Simulation summary

crystal	space group	system	theory	remark	result	measured
monoclinic Li₂ErTmS₄	P2/m	-	r2SCAN meta-GGA	-	5d-projected electron count per Er site in the occupied bands 1.9; 5d-projected electron count per Tm site in the occupied bands 1.8; 3p-projected electron count per S site in the occupied bands 4.9; occupied S 3p band center relative to the valence band maximum -1.84 eV	-
trigonal EuZn₂As₂	P3̄m1	-	HSE06 hybrid DFT	-	computed bandgap 0.54 eV	band gap = 1.12 eV (single crystal, 300 K, absorption edge in infrared reflectivity and transmission)
monoclinic Mg₂Pd₈Bi	C2/m	-	r2SCAN meta-GGA	-	unscreened Drude plasma energy 4.01 eV; lowest unscreened intraband plasma energy over electric-field directions 3.26 eV; plasmonic quality factor −ε1/ε2 at 633 nm 0.42; solar absorptance αs (opaque) 35 %; T_vis of a 10 nm film 26 %; hyperbolic bandwidth 0.00 eV	-
YCdInS4	Imma	-	r2SCAN meta-GGA	-	electron density-of-states effective mass 0.20 mₑ; effective density of states at the conduction band edge at room temperature 2.2e+18 per cm³; energy of the next conduction band above the lowest one 0.37 eV; hole effective mass mh* 1.1 mₑ; effective hole mass for density of states calculations 1.9 mₑ; hole effective density of states (Nv) at room temperature 6.8e+19 per cm³	-
tetragonal Sc₂WO₆	P4₂/mnm	neutral oxygen-site vacancy, 4f position, fractional coordinates 0.29, 0.29, 0, O-rich chemical potential	r2SCAN meta-GGA	-	formation energy without structural relaxation 6.80 eV; change in total magnetization 2 Bohr magnetons	-
Rb3(CO3)F	R-3c	-	r2SCAN meta-GGA	-	ω_max 1440 cm-1; maximum ωLO(Γ) 1440 cm-1; phonon band centre 343 cm-1; Debye temperature from the mean phonon frequency 657 K; largest frequency gap in the phonon band structure 413 cm-1; vibrational energy at 0 K 63.7 meV/atom	-
alpha2-Ti₃Al	-	germanium at the titanium position, 1 of 18 replaced	r2SCAN meta-GGA	doubtful: it includes the strain energy of another functional's geometry	substitution energy -0.40 eV	-
tetragonal HfZn₂Ge	P4/mmm	-	r2SCAN meta-GGA	-	cell volume per atom 16.1 Å³/atom	-
rhombohedral Bi₂Sn₃Se₆	R3̄m	-	r²SCAN+rVV10	-	cell volume per atom 27.9 Å³/atom	-
tetragonal Rh₃IrIn₄	P4/mmm	-	r2SCAN meta-GGA	-	⟨ε2^inter⟩ (800–2500 nm) 17	-
Pd₂B(010)/CaTe(100) interface	-	-	r²SCAN+rVV10	this method failed a lab check: work of separation	W_sep 1.12 J/m2	-
hexagonal BaZn(BO₃)F	P6̄	antisite oxygen on the fluorine sublattice	r²SCAN with HSE06 band edges	-	emission FWHM at room temperature for electron capture in charge state 0 0.67 eV	-
HfSe3	P21/m	O on Se's site, site 2e at 0.74 0.25 0.45, in the growth that favours it most	r²SCAN+rVV10 with HSE06 band edges	-	defect formation energy E^f for a mid-gap Fermi level 1.65 eV	-
orthorhombic Sr₂CdPAs	Cmc2₁	(1 1 0) facet, 12.6 Å thick	r2SCAN meta-GGA	-	surface energy γ 0.95 J/m2	-
hexagonal La₆CoTe₂	P6̄2m	-	r²SCAN+rVV10	-	crystal density 7.11 g/cm3	-
Sc4AuAg2Cd	R-3m	-	r2SCAN meta-GGA	-	cell volume per atom 20.2 Å³/atom	-
monoclinic RhSi	P2₁/c	valence-band holes	HSE06 with spin–orbit coupling	-	thermopower at 900 K for a doping level of 1e+18 cm⁻³ -11 uV/K; thermopower at 900 K for a doping level of 1e+19 cm⁻³ -9 uV/K; thermopower at 900 K for a doping level of 1e+20 cm⁻³ 4 uV/K; thermopower at 900 K for a doping level of 1e+21 cm⁻³ 56 uV/K	-
tetragonal LiKMoO₄	I4̄	-	GGA-PBEsol	-	wavenumber of the lowest-lying optical phonon at the Brillouin zone centre (negative if imaginary) 73.52 cm-1; direction-averaged optical dielectric constant 2.446; n_avg (long-wavelength limit, mean over directions) 1.564; double refraction (ne − no) 0.013	-
tetragonal CaZnGaAl₂	I4mm	-	r2SCAN meta-GGA	-	principal EFG component Vzz at the Al site -1.37 ×10²¹ V/m²; η of the EFG at Al 0.20; magnitude of the Al quadrupole coupling constant 4.85 MHz; highest Al NQR frequency 1.44 MHz	-
hexagonal MoCo₅	P6̄2m	-	mBEEF	doubtful	cell volume per atom 11.2 Å³/atom	-
Ca₄As₂O(001)/NaCl(100) stack	-	-	r²SCAN+rVV10 with HSE06 band edges	-	valence band offset Ev(Ca₄As₂O) − Ev(NaCl) 4.18 eV; conduction band offset Ec(Ca₄As₂O) − Ec(NaCl) -0.65 eV	-
triclinic RbSbBrF₃	P1̄	-	r2SCAN meta-GGA	-	principal EFG component Vzz at the Rb site -1.68 ×10²¹ V/m²; η of the EFG at Rb 0.23; magnitude of the Rb quadrupole coupling constant 5.43 MHz; highest Rb NQR frequency 2.74 MHz; principal EFG component Vzz at the Sb site -30.8 ×10²¹ V/m²; η of the EFG at Sb 0.26	-
hexagonal Hf₃Cu₄Si₂	P6̄2m	-	rSCAN	doubtful: it includes the strain energy of another functional's geometry	E_form -0.53 eV atom⁻¹	-
monoclinic BaLuFe₄O₇	P2₁	-	r²SCAN+U and HSE06	-	elastic constant C44 47.1 GPa; elastic constant C55 32.7 GPa; elastic constant C66 48.7 GPa; elastic constant C15 -6.5 GPa; elastic constant C25 -1.4 GPa; elastic constant C35 2.4 GPa	-
Ba2HOI	P3m1	-	r²SCAN+rVV10	-	modulus of elasticity in shear 17 GPa; modulus of elasticity in tension 44 GPa	-
film of crystalline Hf₃ZrN₄ on amorphous HfO₂, interfacial oxygen 7 nm⁻²	-	-	r2SCAN meta-GGA	a learned potential made the glass	vacuum work function of the separated metal slab 5.164 eV	-
monoclinic ordered Hg₀.₅Cd₀.₅Te	Cm	-	HSE06 with spin–orbit coupling	-	S (undoped, third-best conducting axis, 300 K) -614 uV/K; S (undoped, third-best conducting axis, 600 K) -311 uV/K; S (undoped, third-best conducting axis, 900 K) -208 uV/K	-
ScInO3	R-3	-	r2SCAN meta-GGA	-	r2SCAN-BTE phonon thermal conductivity at room temperature, maximised over all directions 11.56 W/(m·K)	-
rhombohedral ZnMnN	R3m	-	HSE06 hybrid DFT	-	computed bandgap 0.00 eV	-
MgAgAs-type LuNiSb	-	T/K = 600	r2SCAN meta-GGA	-	cubic-to-harmonic force ratio in percent at classical thermal displacements 19; four-phonon percentage of the total scattering rate of heat-carrying phonons 10; percentage contribution of tunneling to thermal conductivity 1	-
rhombohedral KSiB₃	R3̄m	-	r²SCAN+rVV10	-	decomposition energy (negative if stable) 0 meV/atom	-
InAs(100)/Cd interface	-	-	r2SCAN meta-GGA	-	specific interface energy γi 0.40 J/m2	-